* NiO (Fm-3m): vdW-DF-cx Ni spin moment 1.30 μ_B; vs measured: ordered moment = 1.77 μB (rocksalt (cubic), antiferromagnetic, for Ni)